First-principles data

SnGa3 (I4/mmm) / r²SCAN / V/N 21 Å³/atom
HfZr4SiN2 (P-6m2), (0001) biaxial strain, ε = +1.2% / r²SCAN / V/N 17 Å³/atom
Mo5W3 (C2) / GGA-PBEsol / V/N 15 Å³/atom
AlYZn2 (Fm-3m) / LDA / V/N 17 Å³/atom
La3SbI3 (I4132) / r2SCAN+rVV10 / V/N 38 Å³/atom [measured: volume 37.27 Å³/atom (diffraction)]
AlGaInN3 (Pmm2), Pmm2 atomic arrangement with 20% mixed pairs / MACE-MPA-0 (machine-learned potential) / V/N 13 Å³/atom
AgLaSrS3 (C2/m) / r2SCAN+rVV10 / V/N 25 Å³/atom
Mg2CdSe2Te (Cmc21) / r²SCAN / V/N 29 Å³/atom